C11H7BF9N3 [P21] | r²SCAN+rVV10 | C–H nearest-neighbor distance: 1.08 Å | C–N nearest-neighbor distance: 1.30 Å | C–F nearest-neighbor distance: 1.33 Å | C–C nearest-neighbor distance: 1.38 Å | B–F nearest-neighbor distance: 1.39 Å
Au3NbTe4 [P-43m] | r²SCAN with spin–orbit coupling (remark: The undoped crystal's own electrons and holes change the coefficient by 10 μV/K or more up to 10¹⁸ per cm³ at 900 K, and the second set's often at heavier doping and lower temperature too. Those values hang on the gap, and on giving electrons and holes the same relaxation time. r2SCAN usually makes a gap too narrow. HSE06 gives these bands a gap of 1.46 eV) | Seebeck coefficient S (undoped, DOS scattering, 600 K): 898 μV/K | Seebeck coefficient S (undoped, DOS scattering, 900 K): 593 μV/K
RhSbTe [P213] | r²SCAN | max. thickness-shear k²: 0.2 % | maximum e_31,f of a clamped film: 0.23 C/m² | maximum piezoelectric energy-harvesting figure of merit (FOM): 0.21 GPa
SmCu2Ge2 [I4/mmm] | r²SCAN | average volume per atom: 17.1 Å³/atom
ordered Hf0.75Ti0.25TaSi [Amm2] | r²SCAN | theoretical band gap: 0.00 eV
Bi12FeO20 [I222] | r²SCAN+U | O 2p electron count per atom (filled states): 5.0 | VBM-referenced center of mass of the occupied O 2p partial DOS: -2.54 eV
Ni2RuIr2 [Immm] | r²SCAN | absorption cross section per particle volume (C_abs/V) for a small sphere immersed in water, 400 to 700 nm: 7.3 μm²/μm³ | absorption cross section per particle volume (C_abs/V) for a small sphere immersed in water, 700 to 1350 nm: 1.9 μm²/μm³
Ti5WIr4 [P4/mmm] | r²SCAN | reflectance at a wavelength of 450 nm: 49 % | reflectance at a wavelength of 550 nm: 52 % | reflectance at a wavelength of 633 nm: 53 % | reflectance at a wavelength of 650 nm: 53 %
ScHf2Co4Si4 [Immm] | r²SCAN | formation enthalpy: -0.74 eV atom⁻¹
In2O(PO4) [P-1], F substitutional on O, atomic position 2i: 0.26, 0.99, 0.04 | r²SCAN with HSE06 band edges | (+/0) CTL above the VBM: 3.29 eV | (+/0) CTL below the CBM: 0.06 eV
Cd5HgSe4Te2 [P3m1] | GAM | softest optical mode frequency at q = 0 (negative if unstable): 15.99 1/cm
YbRu2P2 [I4/mmm] | r²SCAN | absorption cross section per particle volume (C_abs/V) for a small sphere immersed in water, 400 to 700 nm: 16 μm²/μm³ | absorption cross section per particle volume (C_abs/V) for a small sphere immersed in water, 700 to 1350 nm: 7.5 μm²/μm³
ordered Cd0.25Zn0.75Te [P-43m] | r²SCAN+rVV10 and r²SCAN | max. thickness-shear k²: 0.0 % | maximum e_31,f of a clamped film: 0.01 C/m² | maximum piezoelectric energy-harvesting figure of merit (FOM): 0 GPa
Pr2Re3B6 [C2/c] | r²SCAN | average volume per atom: 12.6 Å³/atom [experiment: volume = 12.39 Å³/atom (diffraction)]
MgCoNiSn [F-43m] | r²SCAN | ω_p: 5.75 eV | rms Fermi velocity ⟨v_F²⟩^(1/2): 8.21 ×10⁵ m/s | ρ_0λ product: 12.8 ×10⁻¹⁶ Ω m² | current spin polarisation P: 62 %
Ga4Al2O9 [P-3c1] | HSE | average volume per atom: 9.2 Å³/atom
Na2CaP2O7 [P-1] | r²SCAN | vibrational frequency with the highest IR intensity: 1109 1/cm | absolute infrared intensity of the most intense band: 1384 km/mol | total integrated IR intensity: 6628 km/mol | largest ω_LO among the polar modes: 1206 1/cm
La5AuGa4Al15 [I4mm] | r²SCAN | L*: 81 | CIELAB a*: 2 | CIELAB b* (+ yellow, − blue): 1 | metric chroma C*_ab: 3
Ho2HgPb3 (151) surface [Cmmm] | r²SCAN | surface energy σ: 0.70 J/m2
Ca2Mn2Ge2C [C2/m] | PET-OMat-S (machine-learned potential) | softest optical mode frequency at q = 0 (negative if unstable): 116.5 1/cm
PbCd2O4 [Pbam] | r²SCAN | average volume per atom: 13.4 Å³/atom
UNi2B2C (112) surface [I4/mmm], B-terminated, with UNi2C beneath | r²SCAN | E_vac − E_F: 3.80 eV
C22H30Cl4N8Pd [P-1] | HSE | theoretical direct band gap: 3.66 eV | theoretical E_g (with SOC): 3.60 eV
CsCa2Br5 [Immm] | HSE | theoretical direct band gap: 5.32 eV | theoretical E_g (with SOC): 5.11 eV
C10H14N8O4S2 [P21/c] | r²SCAN+rVV10 | energy above the hull (EAH): 243 meV/atom | E_coh per atom: 4.57 eV atom⁻¹ | mass density: 1.70 g/cm³
SbAl3N2P2 [P3m1] | GGA-PBEsol | DOS within ~0.2 eV of E_F: 0.204 states/eV per atom
HfCo2Al [Fm-3m], neutral Co monovacancy, periodic cell with 32 atoms | GGA-PBEsol | DOS within ~0.4 eV of E_F: 0.537 states/eV per atom | spin polarization near E_F: 22.31 % | total spin moment per cell: 4.819 μ_B | maximum site-projected spin moment: 0.587 μ_B
wurtzite GaN, Li substitutional on Ga adjacent to interstitial Be | HSE (remark: Li_Ga–Be_i(0) can rearrange into a lower defect; Li_Ga–Be_i(0) is lower with its parts further apart; Li_Ga–Be_i can rearrange into a lower defect; shallow levels aren't counted) | lowest stable net charge: 0 e
Ba2Ge [Pnma] | r²SCAN | a-axis lattice thermal conductivity at 300 K (r2SCAN, phonon BTE): 0.80 W/m·K | b-axis lattice thermal conductivity at 300 K from the Boltzmann transport equation with r2SCAN: 0.84 W/m·K | lattice thermal conductivity κ_L in the c direction at 300 K from the phonon BTE with the r2SCAN functional: 0.83 W/m·K | Λ at κ_cum/κ_L = 0.5 (r2SCAN phonon BTE, 300 K): 12.9 nm | Tr(κ_L)/3 of the isotopically pure material at 300 K (BTE, r2SCAN functional): 0.82 W/m·K | 4ph scattering rate Γ_4ph normalised by the total rate for heat-carrying modes at 300 K (BTE with r2SCAN force constants): 9.8 %
C11H24BrNO2 [P-1] | r²SCAN+rVV10 | elastic modulus c24: 0.1 GPa | elastic modulus c25: -1.1 GPa | elastic modulus c26: 1.9 GPa | elastic modulus c34: 1.5 GPa | elastic modulus c35: 3.4 GPa | elastic modulus c36: 0.9 GPa
BaPd2Zn2 [I4/mmm] | r²SCAN | absorption cross section per particle volume (C_abs/V) for a small sphere immersed in water, 400 to 700 nm: 27 μm²/μm³ | absorption cross section per particle volume (C_abs/V) for a small sphere immersed in water, 700 to 1350 nm: 5.7 μm²/μm³
hexagonal WC | MS1 | theoretical band gap: 0.00 eV [experiment: band gap = 0 eV (a metal, no gap)]